crystal & symmetry & measured & theory & mean atomic volume [Å³ per atom] \\
\hline
MgZrBi & P4/nmm & - & optPBE-vdW & 24.8 \\
SrHfN2 & P4/nmm & - & PET-OMat-S (machine-learned potential) & 16.9 \\
RhNi$_{3}$Cu$_{4}$ & I4/mmm & - & PBEsol & 11.3 \\
hcp copper & - & Cu (Fm-3m): volume = 11.81 Å³/atom (diffraction) & CHGNet 0.3.0 (machine-learned potential) & 11.8 \\
MgCu$_{2}$Ga & C2/m & - & r2SCAN & 13.9 \\
C$_{12}$H$_{12}$Cl$_{2}$N$_{4}$O$_{4}$Pd & Cc & - & r²SCAN+rVV10 & 10.8 \\
NbTiGe & I4/mmm & - & PBEsol & 16.0 \\
SrPd$_{4}$Ag & F-43m & - & r2SCAN & 18.4 \\